Calculated properties

HSE06+D3 run on orthorhombic SiS2 [Ibam] finished: lattice constant a = 5.566 Å, lattice constant b = 10.17 Å, lattice constant c = 5.534 Å, density = 1.954 g/cm³, mean distance to the nearest neighbour = 2.126 Å, shortest distance from S to its first shell of neighbours = 2.126 Å; vs lab value: a = 5.564 Å (structure determination, on the paper's own axes), density = 2.02 g/cm³ (orthorhombic)
r2SCAN run on ordered Si₀.₅Ge₀.₅ [R3], Mg substitutional on Si (site 3 of 4), 1 in 24 finished: lattice constant a = 6.773 Å, lattice constant c = 19.53 Å, mean distance from the doped site to its 4 nearest neighbours = 2.547 Å, change in volume per atom = 1.078 %